DFT results

PBE0-1/3 predicts that AlB2N3 (I-4m2) has a theoretical smallest valence-to-conduction band gap at the same k-point of 6.503 eV.

r2SCAN + spin-orbit coupling gives B2Co5Mn2Sn (P4/mbm) a μ_orb of Sn (spins ∥ a) of 0.001 μB.

HSE06 + spin-orbit coupling predicts that conduction electrons in Cu2P7 (C2/m) has a peak thermoelectric power factor per relaxation time at 300 K of 6.6 ×10¹⁰ W/(m K² s), a peak thermoelectric power factor per relaxation time at 600 K of 18 ×10¹⁰ W/(m K² s) and a peak thermoelectric power factor per relaxation time at 900 K of 29 ×10¹⁰ W/(m K² s).

r2SCAN+rVV10 predicts that anosovite-type Ta3N5(001) with a face-centered cubic Pt(111) overlayer, lattice match 2 (remark: this method failed a lab check: work of separation) has an interfacial work of separation of 2.11 J m-2.

SevenNet-l3i5 (machine-learned potential) predicts that CsKNb2O6 (Amm2) has a volume of 15 A^3/atom.

r2SCAN+rVV10 gives C12H9Cl4NO (P-1) an average QTAIM atomic volume of C of 10.0 Å3, an average QTAIM atomic volume of H of 5.3 Å3, an average QTAIM atomic volume of O of 15.9 Å3, an average QTAIM atomic volume of N of 14.5 Å3 and an average QTAIM atomic volume of Cl of 29.0 Å3.

HSE06 gives a S_O center (site 3 of 3) in FeKO6Ti2 (C2/c) (1 in 24) (remark: not the ground state) a theoretical maximum bandgap in the neighbourhood of the Fermi energy of 3.123 eV, a theoretical E_gap (HOMO-LUMO) of 3.123 eV, a cell spin magnetic moment of 20 μB and a largest local spin magnetic moment μ_spin of 3.956 μB.

When K2TiF6 (P-3m1) is measured, the volume is 14.63 Å³/atom (diffraction). r2SCAN+U predicts that K2TiF6 (P-3m1) has a volume of 14 A^3/atom.

HSE06 gives TlNdSe2 (R-3m) a S_c (undoped, 900 K) of 925 uV/K.

r2SCAN gives Sr2CuSi3 (Fmmm) a mean ε2 over 800–2500 nm (interband only, no Drude term) of 13.

r2SCAN+rVV10 with HSE06 band edges predicts that a Sn_As center in As4Ba3Si2 (C2/c) (site 8f at 0.25 0.2 0.29) (remark: further charges may be stable) has a zero-phonon line for hole capture in charge state -1 of 1.00 eV, a Franck–Condon shift for hole capture at charge -1 of 0.21 eV, a ⟨ħω⟩ (h⁺ capture, initial q = -1) of 25 meV, a lower bound on the Huang–Rhys factor S for hole capture in charge state -1 of 8.6, a classical barrier for nonradiative hole capture in charge state -1 of 0.74 eV and a peak photon energy emitted if hole capture by the -1 charge state is radiative of 0.79 eV.

r2SCAN with HSE06 band edges gives a V_Ta center in M-LiO8Ta3 (site 8f at 0.24 0.09 0.75) a number of unpaired electrons (q = +3) of 2, a number of unpaired electrons (q = +2) of 1, a number of unpaired electrons (q = +1) of 0.00, a number of unpaired electrons (q = 0) of 1, a number of unpaired electrons (q = -1) of 2 and a number of unpaired electrons (q = -2) of 1.